DFT results

r2SCAN meta-GGA predicts that TbCoGe (Pnma) has a states at the Fermi level of 0.81 per eV per atom.
r2SCAN, intrinsic part, bands filled at 300 K gives Sc2Hf2N3 (C2/m) a spin Hall conductivity in r2SCAN with the spin along its own flow of 122 ħ/e S/cm and a spin Hall conductivity in r2SCAN of -251 ħ/e S/cm.
r2SCAN meta-GGA predicts that Pt3AgAu2 (P-3m1) has a states at the Fermi level of 0.43 per eV per atom.
r2SCAN meta-GGA predicts that the Mössbauer signal from 121Sb nuclei in Sr3FeSbO7 (I4mm) has an isomer shift against InSb (Sb) of 8.25 mm/s, a quadrupole coupling (Sb) of 8.21 mm/s, a field gradient Vzz (Sb) of -18.7 ×10²¹ V/m² and a field gradient's asymmetry (Sb) of 0.00.
r2SCAN+rVV10+SOC predicts that Pt at the Al position (next to 2 Co and 6 Ru) in Ru2CoAl3 (Fmmm) (substituted fraction x = 1/12) has a density of states within about 0.4 eV of the Fermi level of 0.522 states/eV per atom.
HSE06 hybrid DFT predicts that PdGaO2 (R-3m) has a formation energy of -1.36 eV/atom.
r2SCAN meta-GGA predicts that FeNi6Pt2 (001) (C2/m) (slab: large) has an adsorption energy of O by r2SCAN of 0.91 eV.
r2SCAN meta-GGA predicts that FeCo5Ga4 (110) (P4/mmm) has a work function of 4.83 eV.
DD-RSH-CAM gives W on Ba's site in tetragonal BaTiO3 (P4mm) (remark: By its imaginary polar vibration the perfect crystal would distort at 0 K, and these numbers are for the undistorted form) a mean phonon energy (hole capture at charge +3) of 77 meV and an emission width at 300 K (hole capture at charge +3) of 0.74 eV.
r2SCAN meta-GGA gives Zr2Zn2Sn (Cmmm) a states at Fermi level with spin-orbit coupling of 0.48 per eV per atom.
r2SCAN meta-GGA gives Y3Pd2Ga4 (C2/m) an elastic constant (C44) of 53.7 GPa, an elastic constant (C55) of 53.7 GPa, an elastic constant (C66) of 47.7 GPa, an elastic constant (C15) of -14.7 GPa, an elastic constant (C25) of -12.1 GPa and an elastic constant (C35) of -12.8 GPa.
r2SCAN+rVV10 gives P63/mmc Ti2GaN(0001) on R-3m Bi2Te3(0001) (remark: this method failed a lab check: work of separation) a work of separation of 2.24 J/m².
DFT (PBEsol) predicts that Zr3GeP (Cmcm) has a lowest optical phonon at the zone centre (negative if imaginary) of 85.09 cm⁻¹.
HSE06 hybrid DFT predicts that the (10-11) surface of Pt2Ag (P-3m1) (13.6 Å film) has a computed band gap of 0.00 eV.
HSE06 with spin–orbit coupling gives electron carriers in Be3N2 (Ia-3) a highest power factor over relaxation time (with a coefficient of at least 100 microvolt per K, 600 K) of 17 ×10¹⁰ W/(m K² s).
PET-MAD-S 1.6 (machine-learned potential) gives RbClF (I4/mmm) a volume of 24.6 Å³/atom.
r2SCAN+rVV10 with HSE06 band edges predicts that Cmcm Pd3Te2(010) on P4/nmm SrTiN2(001) (remark: this method failed a lab check: a barrier's change between two metals on one substrate) has an electron barrier of 0.957 eV and a hole barrier of 0.960 eV.
r2SCAN meta-GGA gives K2HfTeO6 (Fm-3m) a bulk over shear modulus of 1.44, a longitudinal sound speed of 7.36 km/s, a transverse sound speed of 4.42 km/s, a mean sound speed of 4.89 km/s, a Debye temperature of 622 K and a minimum lattice thermal conductivity of 1.6 W/(m K).
HISS gives Mg2CoAl (P63/mmc) (with the lattice vectors of Mg2PtAl) a computed band gap of 0.00 eV.
SevenNet-l3i5 (machine-learned potential) gives Y6PO12 (R-3) a shear modulus (Hill average) of 58.16 GPa, a Young's modulus (Hill average) of 152.9 GPa, an elastic constant C11 of 209.7 GPa, an elastic constant C12 of 107.9 GPa, an elastic constant C13 of 92.60 GPa and an elastic constant C33 of 234.5 GPa.
r2SCAN+D3 gives TiS3 (P21/m) a computed least direct gap of 0.51 eV. Measurements on it find a band gap of 1.0 eV.
r2SCAN meta-GGA gives LuNiGa4 (Cmcm) a mean Bader charge (Lu) of 1.59 e, a mean Bader charge (Ni) of -0.78 e and a mean Bader charge (Ga) of -0.20 e.
DFT-LDA predicts that Y6PdPtAg4 (I4/mmm) has a density of states within about 0.4 eV of the Fermi level of 0.753 states/eV per atom.
HSE06 hybrid DFT gives ordered K0.5Li0.5MgBr3 (C2/c) a computed band gap of 5.28 eV.
BLYP predicts that ordered Rb0.8Na0.2H (R-3m) has a volume of 25.8 Å³/atom.
r2SCAN with HSE06 band edges predicts that MoTl on a-ZrO2 (remark: a learned potential made the glass; doubtful) has a hole barrier of 3.888 eV.
r2SCAN+rVV10 predicts that ScInTe3 (Cmc21) has a barrier to sliding of 3.64 meV/Å².
r2SCAN+U predicts that Cs4Cu6O5 (P63/m) has a bulk modulus of 23 GPa.
r2SCAN+rVV10 gives La2PbI2 (R-3m) (under biaxial strain of -1% in the (001) plane) (remark: doubtful) an electron effective mass of 0.33 m_e.
r2SCAN+rVV10 predicts that Cs3PrTb2S6 (C2/m) (remark: 4f levels left out) has an energy above hull of 6 meV/atom and a density of 4.89 g/cm³.
r2SCAN meta-GGA predicts that Sr5InAl2 (I4/mcm) has a bulk modulus of 24 GPa.
r2SCAN meta-GGA predicts that SrPt2O4 (I41/a) has a daylight through a 10 nm film of 92 %, a width of hyperbolic range of 0.07 eV and a mean interband ε2 from 800 to 2500 nm of 16.